Computed values

| formula | space group | observed | method | V/N [A^3/atom] |
|---|---|---|---|---|
| Au7 Ga1 Ge2 | Cmmm | - | r²SCAN | 19.5 |
| KBiSTe | R3m | - | GGA-PBEsol | 31.0 |
| Ga2 O6 Sr3 | R3 | - | r²SCAN | 16.3 |
| C8H2O3Cl2 | C2/c | volume 13.32 Å³/atom (297 K, diffraction) | r²SCAN+rVV10 | 12.3 |